Computed values

Cu2 Mg1 Pd6 (P3̄m1) by r²SCAN -> formation energy -0.22 eV per atom
In0.25Ga0.75As0.625P0.375/Al0.5625Ga0.4375As0.5625P0.4375 on GaAs(001) by HSE06 + SOC -> electron barrier from the first layer into the second 0.145 eV, hole barrier from the first layer into the second 0.344 eV, calculated first layer's gap 1.380 eV, calculated second layer's gap 1.868 eV
Hf₂Au/CdS(101̄0) Schottky junction by r²SCAN -> interface energy -0.67 J/m²
Co1 Ga1 Ge2 (Cmcm) by r²SCAN -> plasma frequency 3.52 eV, rms Fermi velocity 4.66 ×10⁵ m/s, resistivity times mean free path 21.8 ×10⁻¹⁶ Ω m², lowest plasma frequency 2.66 eV, highest plasma frequency 3.97 eV, resistivity times mean free path along best axis 19.1 ×10⁻¹⁶ Ω m²
Mo1 V1 W1 (I4mm) by r²SCAN -> formation energy -0.12 eV per atom
Au2 Si1 Te4 (I4̄2m) by r²SCAN+rVV10 -> states at the Fermi level 0.54 per eV per atom
Co3 O5 Te1 (P3₁21) by r²SCAN+U+rVV10 (remark: the magnetic order is undecided) -> magnetic moment 0.11 μB per atom
Cr2 Mg1 S8 V2 (Imm2) by r²SCAN -> rms displacement at 298 K (Mg, a) 0.103 Å, rms displacement at 298 K (Mg, b) 0.097 Å, rms displacement at 298 K (Mg, c) 0.098 Å, rms displacement at 298 K (Cr, a) 0.098 Å, rms displacement at 298 K (Cr, b) 0.084 Å, rms displacement at 298 K (Cr, c) 0.095 Å
β-W, [111] axis strained uniaxially by -2% by SevenNet-l3i5 (machine-learned potential) -> energy relative to the unstrained cell 3.914 meV/atom, uniaxial stress, positive in tension -3.796 GPa
Ca1 H1 Na1 O4 Si1 (P2₁) by r²SCAN -> volume 11.6 Å³ per atom; vs observed: volume 11.62 Å³/atom (diffraction)
Be2 Ge5 N8 (C2/m) by HSE -> calculated least direct gap 3.96 eV, calculated band gap with spin-orbit coupling 3.91 eV
Au4 Ca1 Mg1 Sc2 (R3̄m) by r²SCAN -> mean Bader charge (Ca) 1.38 e, mean Bader charge (Sc) 1.64 e, mean Bader charge (Mg) 1.60 e, mean Bader charge (Au) -1.57 e
(OF3)(PF6) (R3) by r²SCAN+rVV10 -> magnetic moment 0.00 μB per atom
Cu1 Li2 O2 (C2/m), (100) face, terminated by Li over O by r²SCAN -> outer atoms move out from slab middle (Li) -0.30 Å
crystalline VZrC2 on amorphous Al2O3 with 7 O/nm² between them by r²SCAN (remark: a learned potential made the glass; this method failed its lab check) -> effective work function 4.421 eV
EuCO3 (Pnma) by r²SCAN -> formation energy -2.39 eV per atom
Li3 Ru1 (P6₃/mmc), at the lattice parameters of Mg₃Ru by PBEsol+DMFT -> calculated band gap 0.00 eV
Ba1 O4 Sm2 (Pnma) by r²SCAN -> density 7.19 g/cm³, energy above competing phases -27 meV/atom
Ba3 La4 O9 (R3) by LC-ωPBE -> calculated band gap 9.51 eV
O6 Sc2 Sr3 (I4/mmm) by r²SCAN -> strongest Raman line 681 cm-1, strongest Raman line percent of area 25, strongest Raman line efficiency 87 ×10⁻⁹ per cm per sr, total Raman efficiency 350 ×10⁻⁹ per cm per sr, mean electronic permittivity 3.74
F6 Na1 Pb1 Rb1 (P312) by r²SCAN -> electron mass (in the ab plane) 1.3 m_e, electron mass (along c) 1.5 m_e
Ga1 Nb5 Sn2 (I4/mcm), La at infinite dilution by r²SCAN (remark: it replaces Nb; with a chemical potential of -0.39 eV for the replaced atom) -> heat of solution from its element 1.33 eV
Co1 Cr1 Mn1 O4 (P4₁22) by r²SCAN+U -> calculated band gap 0.30 eV
LiUAsO (P4/nmm) by HSE -> calculated band gap 0.00 eV
In2 O6 Sr3 (R3̄c) by r²SCAN -> volume 14.8 Å³ per atom
Ca2 Cu1 Ga3 Ge4 (P4̄m2) by r²SCAN -> absorption of a small sphere in water (400 to 700 nm) 12 μm²/μm³, absorption of a small sphere in water (700 to 1350 nm) 4.3 μm²/μm³
As2 Co1 Hf1 Y1 (P6₃mc) by r²SCAN -> formation energy -1.18 eV per atom
ordered Cd₀.₇₅Zn₀.₂₅S₀.₂₅Te₀.₇₅ (R3m) by GGA-PBEsol -> lowest optical phonon at the zone centre (negative if imaginary) 24.41 cm⁻¹, mean lattice thermal conductivity at 300 K 4.280 W/(m K), lattice thermal conductivity across the c axis at 300 K 4.546 W/(m K), mean lattice thermal conductivity at 300 K with a single isotope of each element 4.356 W/(m K)
Zr3TaS8 (R-3m) by r²SCAN+rVV10 -> shear modulus 22.4 GPa, Young's modulus 56.7 GPa, Poisson ratio 0.27, density 4.42 g/cm³, hydrostatic bulk modulus 31.5 GPa, universal anisotropy index 8.7
ZrSi₂(010) grown on KPrO₂(101̄4) by r²SCAN+rVV10 (remark: this method failed a lab check: work of separation) -> work of separation 2.26 J/m²
Cu1 Ga5 Pt1 Sr1 (Imm2) by r²SCAN -> elastic constant (C44) 39.3 GPa, elastic constant (C55) 32.0 GPa, elastic constant (C66) 49.6 GPa
a-Sn₀.₆₃Ga₀.₃₂Zn₀.₀₅Ox by r²SCAN+rVV10 (remark: a learned potential made the glass) -> Cahill-Pohl minimum thermal conductivity at 300 K 1.0 W/(m K), Cahill-Pohl minimum thermal conductivity at high temperature 1.2 W/(m K), longitudinal speed of sound 5.49 km/s, transverse speed of sound 2.85 km/s